r²SCAN+rVV10 run on SnHgK2Te2Se2 [Fmm2] finished: mean Bader atomic volume of potassium = 21.3 Å³, mean Bader atomic volume of mercury = 26.4 Å³, mean Bader atomic volume of tin = 22.0 Å³, mean Bader atomic volume of tellurium = 42.0 Å³, mean Bader atomic volume of selenium = 37.3 Å³
r²SCAN+rVV10 run on cubic Cu3TaS4(110) on rhombohedral NaScO2(0001) finished: ideal work of separation = 1.24 J/m², d_min (film–substrate) = 1.87 Å
r²SCAN run on PbZnK2 [Cmcm] finished: me*[001] = 0.40 m₀, electron effective mass along [100] = 0.71 m₀, me* along b = 1.3 m₀
r²SCAN run on BaI2·2H2O [C2/c] finished: single-crystal elastic constant C44 = 11.5 GPa, single-crystal elastic constant C55 = 12.8 GPa, single-crystal elastic constant C66 = 12.9 GPa, single-crystal elastic constant C15 = 7.4 GPa, single-crystal elastic constant C25 = 1.5 GPa, single-crystal elastic constant C35 = -6.4 GPa
HSE run on CuSrSb [P63/mmc], hydrogen interstitial finished: (0/1-) charge transition level above the VBM = 0.00 eV, (0/1-) charge transition level below the CBM = 0.40 eV
r²SCAN+rVV10 and r²SCAN run on ordered SnSe1.5S0.5 [Pm] finished: max. thickness-shear k² = 0.1 %, maximum effective transverse piezoelectric coefficient e31,f = 0.10 C m⁻², maximum energy harvesting figure of merit = 0.06 GPa
r²SCAN run on Ba2SrGe6 [Immm] (remark: metallic, and in good metals electrons carry most of the heat) finished: B/G ratio = 2.05, vl = 3.53 km/s, shear wave velocity = 1.92 km/s, mean sound speed = 2.14 km/s, Debye temperature TD = 204 K, amorphous limit of the lattice thermal conductivity = 0.42 W/(m·K)
M06-SX run on Pt3RuHf2Si4 [P-4m2], at 15 GPa finished: density of states N(E) averaged over approximately EF ± 0.2 eV = 0.212 states/eV per atom
G0W0 from r²SCAN run on kesterite-type CZGS, gap: G0W0, wavelength: 248, thickness: 500 finished: calculated G0W0 band gap to which the spectrum is shifted = 1.47 eV [lab value: band gap 2.07 eV (300 K, optical transmission)]
SG4 run on gamma titanium monoaluminide, substitutional lanthanum on the titanium site, 1 in 16 finished: density of states N(E) averaged over approximately EF ± 0.4 eV = 0.916 states/eV per atom
r²SCAN run on IrRuCa2Ge2 [Ibam] finished: density of states at the Fermi energy including spin-orbit interaction = 0.53 per eV per atom
r²SCAN+rVV10 run on SnIn2Br2Cl2 [C2/m] finished: mean Bader atomic volume of indium = 30.0 Å³, mean Bader atomic volume of tin = 21.9 Å³, mean Bader atomic volume of bromine = 39.6 Å³, mean Bader atomic volume of chlorine = 30.3 Å³
r²SCAN run on IrBiBa2O6 [Fm-3m] finished: plasma energy = 0.91 eV, Fermi velocity vF (rms) = 1.24 ×10⁵ m/s, bulk resistivity × electron mean free path = 87.6 ×10⁻¹⁶ Ω m², spin polarization of the current = -100 %
r²SCAN run on Zn2SiO4 [R-3] finished: average linear thermal expansion coefficient at 100 K = -1.6 ×10⁻⁶ K⁻¹, average linear thermal expansion coefficient at 200 K = -0.5 ×10⁻⁶ K⁻¹, average linear thermal expansion coefficient at 300 K = 0.6 ×10⁻⁶ K⁻¹, average linear thermal expansion coefficient at 400 K = 1.3 ×10⁻⁶ K⁻¹, average linear thermal expansion coefficient at 500 K = 1.7 ×10⁻⁶ K⁻¹, average linear thermal expansion coefficient at 700 K = 2.2 ×10⁻⁶ K⁻¹ [lab value: linear thermal expansion coefficient 0.8 10⁻⁶/K (willemite, 300 K, average over axes)]
HSE run on Pd2Ti, (001) film, about 9 Å thick, with Au for the outermost Pd finished: electron work function = 5.2 eV
r²SCAN+U run on VCeF6 [C2/m] finished: NN V–F separation = 1.94 Å, NN Ce–F separation = 2.31 Å